What is the electron affinity of Rn? It is zero or negative, since the atom doesn't bind an extra electron. What is the electron affinity of Th? It is 0.61 eV. What is the electron affinity of U? It is 0.31 eV.